DFT results

Crystal & Space group & System & measured & Functional & Remark & Highest zone-center phonon [cm⁻¹] \\
\hline
InGa$_{3}$As$_{2}$Sb$_{2}$ & Amm2 & - & - & DFT-r2SCAN & without LO-TO splitting & 231 \\
HfSnO4 & P21/c & - & - & DFT-PBEsol & without LO-TO splitting & 759 \\
YHfSb & P4/nmm & - & - & DFT-HSE06 & without LO-TO splitting & 181 \\
Cd$_{2}$Zn$_{2}$S$_{3}$Se & Cmm2 & +2.4% axial strain in the [010] direction & - & DFT-r2SCAN & without LO-TO splitting & 291 \\
SnSi$_{2}$ & I$\bar{4}$m2 & P = 4 GPa & - & DFT-PBEsol & without LO-TO splitting & 464 \\
C6H4Cl2MnN2 & P21/c & - & - & r2SCAN+rVV10 & without LO-TO splitting & 3220 \\
Ag5BiF8 & I-4m2 & - & - & DFT-r2SCAN & has imaginary modes; without LO-TO splitting & 404 \\
Mg$_{2}$LaZn$_{2}$ & I4/mmm & -2% biaxial strain parallel to (110) & - & DFT-HSE06 & without LO-TO splitting & 279 \\
KCoO$_{2}$ & P4/nmm & - & - & r2SCAN+U & without LO-TO splitting & 779 \\
Be$_{3}$(AsO$_{4}$)$_{2}$·2H$_{2}$O & C2/c & - & - & DFT-r2SCAN & without LO-TO splitting & 3668 \\
ReFePt & P3m1 & - & - & DFT-r2SCAN & not the ground state; doubtful; without LO-TO splitting & 246 \\
La$_{3}$Pd$_{4}$Zn$_{4}$ & Immm & - & - & DFT-r2SCAN & without LO-TO splitting & 186 \\
α-B$_{2}$O$_{3}$ & P3$_{1}$21 & starting from the P3121 structure & - & DFT-PBEsol & without LO-TO splitting & 1452 \\
WPt$_{2}$Cu & P4/mmm & - & - & EAM (force field) & without LO-TO splitting & 200 \\
Zr6C2N & P-31m & - & - & DFT-PBEsol & without LO-TO splitting & 583 \\
YScN$_{2}$ & R$\bar{3}$m & - & - & DFT-r2SCAN & without LO-TO splitting & 605 \\
Ti2CdCl4 & C2/m & at 2 GPa & - & rVV10 & without LO-TO splitting & 379 \\
Ag$_{2}$In$_{2}$GeS$_{6}$ & Cc & - & - & DFT-r2SCAN & without LO-TO splitting & 429 \\
alpha-Dy$_{2}$S$_{3}$ & - & - & - & DFT-r2SCAN & without LO-TO splitting & 350 \\
TiPdCuAu & I$\bar{4}$m2 & - & - & DFT-r2SCAN & without LO-TO splitting & 229 \\
Hf2S & P63/mmc & +0.75% biaxial strain in the (0001) plane & - & DFT-HSE06 & without LO-TO splitting & 323 \\
CuCo$_{4}$GaSe$_{8}$ & F$\bar{4}$3m & - & - & DFT-r2SCAN & without LO-TO splitting & 306 \\
Zr$_{2}$Co$_{2}$NiPd & C2/m & - & - & DFT-HSE06 & without LO-TO splitting & 337 \\
ZrAu$_{4}$ & I4/m & - & - & DFT-HSE06 & without LO-TO splitting & 176 \\
Cu3Au-type NbIr$_{3}$ & - & - & - & DFT-r2SCAN & without LO-TO splitting & 169 \\
VCrB$_{2}$ & Amm2 & P = 2.5 GPa & - & DFT-r2SCAN & without LO-TO splitting & 817 \\
In2O3 & C2/m & +1.5% uniaxial strain along [100] & unstrained In2O3 (cubic bixbyite, Ia-3): highest zone-centre phonon = 628 cm⁻¹ (powder, 300 K, Raman scattering) & DFT-HSE06 & without LO-TO splitting & 631 \\
Ti5GaSb2 & I4/mcm & - & - & DFT-r2SCAN & without LO-TO splitting & 339 \\
BaMnP2O7 & P-1 & - & - & r2SCAN+U & without LO-TO splitting & 1204 \\
ordered Ga$_{0.25}$Al$_{0.75}$N & P$\bar{4}$m2 & - & - & DFT-r2SCAN & without LO-TO splitting & 839 \\
BaSr$_{5}$Si$_{2}$O$_{10}$ & Fmm2 & -3.6% biaxial strain in (001), no Poisson relaxation & - & DFT-r2SCAN & without LO-TO splitting & 978 \\
Hf$_{6}$PtAl$_{2}$ & P$\bar{6}$2m & - & - & DFT-PBEsol & without LO-TO splitting & 315 \\